## MgRhZn4 (Pmma)
r²SCAN results
distance between the nearest rhodium and zinc atoms: 2.51 Å
distance between the nearest magnesium and rhodium atoms: 2.69 Å

## (112)-oriented MnBaAsF surface (P4/nmm), BaAs termination above Mn2F2, from the bulk band edges
r²SCAN results
valence band maximum below the vacuum level: 3.57 eV

## BeCs2P2Se6 (C2/c)
r2SCAN+rVV10 results
principal EFG component V_zz at the Cs site: 3.94 ×10²¹ V/m²
asymmetry parameter of the electric field gradient at Cs: 0.47
magnitude of C_Q(Cs): 0.326 MHz
maximum cesium nuclear quadrupole resonance (NQR) frequency: 0.068 MHz
principal EFG component V_zz at the Be site: 0.128 ×10²¹ V/m²
asymmetry parameter of the electric field gradient at Be: 0.24

## Ag3PO4 (R3c)
r²SCAN results
vibrational free energy at 50 K: 62 meV atom⁻¹
vibrational free energy at 100 K: 57 meV atom⁻¹
vibrational free energy at 200 K: 38 meV atom⁻¹
vibrational free energy at 298 K: 11 meV atom⁻¹
vibrational free energy at 600 K: -109 meV atom⁻¹
vibrational free energy at 1000 K: -321 meV atom⁻¹

## Ti4Ag3LaO12 (Im-3)
r²SCAN results
optical absorption per unit volume of a small spherical particle in water between 400 and 700 nm: 9.0 μm²/μm³
optical absorption per unit volume of a small spherical particle in water between 700 and 1350 nm: 1.4 μm²/μm³

## Ca4GeBr5 (C2/m)
r2SCAN+rVV10 results
avg. Bader charge (Ca): 1.49 e
avg. Bader charge (Ge): -1.88 e
avg. Bader charge (Br): -0.81 e

## Bi2ZnTi8 (C2/m)
r²SCAN results
cell volume per atom: 18.6 Å³ per atom

## Rh (Fm-3m), (111) surface
r²SCAN results
E_vac − E_F: 5.14 eV
measured: work function 5.4 eV (fcc, (111) face)